DFT results

| crystal | symmetry | case | theory | remark | result | experimental value |
|---|---|---|---|---|---|---|
| CsHoSe2O8 | No. 147 | - | r2SCAN meta-GGA | - | hole mass (in the ab plane) 8.1 m_e; hole mass (along c) 16 m_e | - |
| C6H11Cl3O2 | No. 4 | - | HSE06 hybrid DFT | - | calculated least direct gap 7.16 eV; calculated band gap with spin-orbit coupling 7.15 eV | - |
| V5Si3 | P63/mcm | - | PBEsol+DMFT | - | largest lasting moment of a d shell in the paramagnet 0.468 μB; largest instantaneous moment of a d shell 1.955 μB | - |
| tetragonal YOCl | - | - | r2SCAN meta-GGA | - | rms displacement along one axis at 0 K (Y) 0.037 Å; rms displacement along one axis at 0 K (O) 0.053 Å; rms displacement along one axis at 0 K (Cl) 0.058 Å | - |
| Ti4Ag3YO12 | No. 204 | - | r2SCAN meta-GGA | - | states at the Fermi level 0.24 per eV per atom | - |
| Au6Ag5Sb | No. 71 | - | r2SCAN meta-GGA | - | electrons per atom (filled shells, Ag 4d) 9.9; band centre from the Fermi level (filled shells, Ag 4d) -4.63 eV; electrons per atom (filled shells, Au 5d) 9.8; band centre from the Fermi level (filled shells, Au 5d) -4.37 eV; electrons per atom (filled shells, Sb 5s) 1.9; band centre from the Fermi level (filled shells, Sb 5s) -9.44 eV | - |
| UCsI6 | No. 148 | - | r2SCAN+U | - | electron effective mass 5.90 m_e | - |
| Fe4TaZr5 | No. 123 | - | r2SCAN meta-GGA | - | states at the Fermi level 0.68 per eV per atom | - |
| CsTiMoO8As | No. 2 | - | r2SCAN meta-GGA | - | formation energy -2.23 eV/atom | - |
| Hf2CN4 | No. 164 | - | r2SCAN meta-GGA | - | rms displacement along one axis at 298 K (Hf) 0.066 Å; rms displacement along one axis at 298 K (C) 0.089 Å; rms displacement along one axis at 298 K (N) 0.093 Å | - |
| HgZn4S3Se2 | Imm2 | - | r2SCAN meta-GGA | - | volume 22.0 Å³/atom | - |
| double perovskite IrNd2LiO6 | - | - | r2SCAN meta-GGA | - | electron mass (at 15° from the normal to the ab plane) 2.6 m_e; electron mass (at 15° from a) 5.6 m_e; electron mass (along b) 15 m_e | - |
| GeO2 | Pna21 | at 600 K | r2SCAN meta-GGA | - | lattice thermal conductivity 2.8 W/(m K); isotopically pure lattice thermal conductivity 2.8 W/(m K); lattice thermal conductivity in 100 nm grains 2.4 W/(m K); lattice thermal diffusivity 1.2 mm²/s; isochoric heat capacity 2.39 MJ/(m³ K); heat capacity weighted anharmonic linewidth percent of frequency 4.7 | - |
| IrRhLa2As2O2 | No. 115 | - | r2SCAN meta-GGA | - | elastic constant (C11) 197 GPa; elastic constant (C12) 65.5 GPa; elastic constant (C13) 80.1 GPa; elastic constant (C33) 121 GPa; elastic constant (C44) 50.4 GPa; elastic constant (C66) 75.6 GPa | - |
| AlInSTe | No. 6 | +1% biaxial strain in the (001) plane | DFT (PBEsol) | - | lowest optical phonon at the zone centre (negative if imaginary) 38.82 cm⁻¹; mean electronic relative permittivity 12.91; long-wavelength refractive index (mean over directions) 3.592 | - |
| FeZnSb | No. 129 | on the lattice of CuFeSb | DFT (PBEsol) | - | lowest optical phonon at the zone centre (negative if imaginary) 106.3 cm⁻¹ | - |
| IrZr2Ge | No. 11 | - | r2SCAN meta-GGA | - | unscreened plasma energy of free electrons 3.86 eV; least unscreened plasma energy over polarisations 3.15 eV; lowest plasmon 17.08 eV; sunlight absorbed by an opaque piece 46 %; daylight through a 10 nm film 26 %; width of hyperbolic range 0.00 eV | - |
| Sn2VTiO8 | No. 71 | - | r2SCAN+D3(BJ)-ATM | - | magnetic moment 0.08 μB/atom | - |
| ZnPbRb2Cl6 | No. 148 | - | r2SCAN+rVV10 | - | electron density of states mass 0.85 m_e; effective density of conduction states at 300 K 2e+19 per cm³; distance to the next conduction band 1.62 eV; hole mass 0.83 m_e; hole density of states mass 2.2 m_e; effective density of valence states at 300 K 8.3e+19 per cm³ | - |
| Rh2EuGe2 | No. 139 | - | r2SCAN meta-GGA | - | mean interband ε2 from 800 to 2500 nm 30 | - |
| URh2Rb2Se6 | No. 12 | - | r2SCAN+rVV10 | - | energy above hull 29 meV/atom; cohesive energy 4.30 eV/atom; density 6.09 g/cm³; formation energy with spin-orbit coupling -1.065 eV/atom | - |
| ZnMg2SeS2 | No. 36 | at 600 K | r2SCAN meta-GGA | - | frequency below which heat is carried in 100 nm grains (50%) 62 cm-1; frequency below which heat is carried in 100 nm grains (90%) 163 cm-1 | - |
| RhAgCs2Cl6 | No. 225 | on the lattice of Rb2AgRhCl6 | SCAN | - | electron effective mass 0.44 m_e | - |
| Zr4SbAsP2 | P-6m2 | (0001) surface, ending in half a plane of Sb over Zr | r2SCAN meta-GGA | - | outer atoms move out from slab middle (Sb) 0.05 Å | - |
| C54-TiSi2 | - | - | r2SCAN meta-GGA | metallic, and in good metals electrons carry most of the heat | electronic thermal conductivity by Wiedemann Franz at 300 K 66 W/(m K); bulk over shear modulus 1.22; longitudinal sound speed 8.69 km/s; transverse sound speed 5.44 km/s; mean sound speed 5.99 km/s; Debye temperature 741 K; minimum lattice thermal conductivity 1.9 W/(m K) | longitudinal speed of sound = 8.629 km/s (single crystal, Hill average of Nakamura's measured single-crystal elastic constants), transverse speed of sound = 5.34 km/s (at room temperature, from the elastic constants, on a single crystal), mean speed of sound = 5.894 km/s (single crystal, Hill average of Nakamura's measured single-crystal elastic constants), Debye temperature = 727 K (single crystal, from elastic constants, Hill average of Nakamura's measured single-crystal elastic constants) |
| Mg2MnGa3 | Cmcm | - | PBEsol+DMFT at 600 K with a fixed double counting | - | magnetic ions' share of the states at the poorer edge of the gap by DMFT, taken as 0 if there is no gap or a wide band sets it 0.00 %; mean lasting moment of the Mn atoms by DMFT 2.02 μB | - |
| largely disordered Ni3Zr/a-ZrO2 stack, interfacial oxygen 2 nm⁻² | - | - | r2SCAN with HSE06 band edges | a learned potential made the glass; doubtful | hole barrier 4.019 eV | - |
| SrRh6SiP3 | P-6m2 | - | r2SCAN meta-GGA | - | mean Bader charge (Sr) 1.34 e; mean Bader charge (Rh) -0.25 e; mean Bader charge (Si) 0.91 e; mean Bader charge (P) -0.25 e | - |
| amorphous Si23As17Te60 | - | - | r2SCAN with HSE06's shift | a learned potential made the glass | refractive index at 1550 nm 3.342 | - |
| Al2Pd5U | No. 139 | - | r2SCAN meta-GGA | - | density 10.62 g/cm³; energy above competing phases 2 meV/atom; cohesive energy 4.94 eV/atom; states at Fermi level 0.62 per eV per atom | - |
| CH8AsN3O4 | No. 14 | - | r2SCAN+rVV10 | - | mean Bader basin volume (C) 4.2 Å³; mean Bader basin volume (H) 2.5 Å³; mean Bader basin volume (As) 8.0 Å³; mean Bader basin volume (O) 17.6 Å³; mean Bader basin volume (N) 16.8 Å³ | - |
| V2RbCsN4 | No. 216 | -2% uniaxial strain along [110] | AM05 | - | energy relative to the unstrained cell 2.595 meV/atom; uniaxial stress, positive in tension -2.247 GPa | - |